DFT results

1. In<sub>2</sub>NpO<sub>6</sub> (space group P4<sub>2</sub>/mnm, #136): r2SCAN volume 13.4 Å³ per atom
2. Na<sub>3</sub>InV<sub>2</sub>O<sub>8</sub> (space group C2/m, #12): r2SCAN volume 13.2 Å³ per atom
3. Mo<sub>2</sub>Sn<sub>2</sub>PtS<sub>10</sub> (space group P-3m1, #164): r2SCAN+rVV10 volume 20.1 Å³ per atom
4. Zn<sub>7</sub>Sb (space group P-6m2, #187): HSE06 volume 17.8 Å³ per atom
5. YGa<sub>5</sub>Al (space group P4/mmm, #123): r2SCAN volume 19.2 Å³ per atom
6. Cs<sub>2</sub>NpBr<sub>5</sub>Cl (space group I4mm, #107): r2SCAN+rVV10 volume 36.0 Å³ per atom
7. Sc<sub>2</sub>ZrRe<sub>5</sub> (space group R-3m, #166): r2SCAN volume 17.5 Å³ per atom
8. Hf<sub>2</sub>Ir<sub>2</sub>Au (space group P4/mbm, #127): r2SCAN volume 18.0 Å³ per atom
9. PtNi<sub>4</sub>Al<sub>5</sub> (space group P4/m, #83), (001) plane strained biaxially by -3%: PBEsol volume 12.2 Å³ per atom
10. Au3GaBi2 (space group I4/mmm): HSE12s volume 24.0 Å³ per atom
11. Pd<sub>12</sub>P<sub>2</sub>H<sub>5</sub> (space group Pmm2, #25): r2SCAN volume 11.7 Å³ per atom
12. Hf<sub>2</sub>GeN (space group P6<sub>3</sub>/mmc, #194): PBEsol volume 14.9 Å³ per atom
13. Mg<sub>2</sub>MoInO<sub>6</sub> (space group R3, #146), (0001) plane strained biaxially by -1%: MACE-MPA-0 (machine-learned potential) volume 11.5 Å³ per atom
14. tungsten (W) (space group P6/mmm, #191): MS2 volume 16.0 Å³ per atom [experimental value: W (Im-3m): volume 15.85 Å³/atom (diffraction)]
15. CaY4Pt5 (space group P4/mmm): r2SCAN volume 21.1 Å³ per atom
16. MgCo4P2 (space group P42/mnm): r2SCAN volume 11.7 Å³ per atom
17. CaPuBr<sub>4</sub> (space group C2/m, #12): r2SCAN+rVV10 volume 33.1 Å³ per atom
18. LaMn<sub>2</sub>Ge<sub>2</sub> (space group Fmmm, #69): HSEsol volume 20.0 Å³ per atom
19. Rh<sub>2</sub>In<sub>3</sub> (space group P-3m1, #164): r2SCAN+SOC volume 19.2 Å³ per atom
20. Cu<sub>5</sub>In (space group P-62m, #189): optB88-vdW volume 13.6 Å³ per atom
21. NiAgB<sub>2</sub>Cl<sub>8</sub> (space group P-3m1, #164): PBEsol volume 21.1 Å³ per atom
22. KBiZn<sub>2</sub>Cl<sub>8</sub> (space group R-3, #148): r2SCAN+rVV10 volume 26.3 Å³ per atom
23. Ag2In2GeS6 (space group Cc): r2SCAN volume 23.6 Å³ per atom
24. Cs<sub>2</sub>CrBr<sub>6</sub> (space group Fm-3m, #225), uniaxial [110] strain of +2%: PET-OMat-S (machine-learned potential) volume 36.9 Å³ per atom
25. luzonite Ga<sub>0.75</sub>Al<sub>0.25</sub>As (space group P-43m, #215): r2SCAN volume 22.8 Å³ per atom
26. Ti3Ir2AgGaAl2 (space group Amm2): HSE06 volume 15.3 Å³ per atom
27. HfTi<sub>2</sub>Ni<sub>2</sub> (space group P4/mbm, #127): r2SCAN volume 15.2 Å³ per atom
28. GaSeCl (space group P2<sub>1</sub>/m, #11): rVV10 volume 26.2 Å³ per atom
29. Am(BH<sub>4</sub>)<sub>2</sub> (space group Fdd2, #43): r2SCAN volume 10.2 Å³ per atom
30. monoclinic Cs₂Tm₂US₆ (space group C2/m): r2SCAN+rVV10 volume 30.4 Å³ per atom
31. iridium (Ir), (110) plane strained biaxially by -1.5%: MS2 volume 13.7 Å³ per atom [experimental value: unstrained Ir (Fm-3m): volume 14.15 Å³/atom (diffraction)]
32. Ba<sub>2</sub>CuO<sub>2</sub>F<sub>2</sub> (space group I4/mmm, #139): HSE06 volume 16.1 Å³ per atom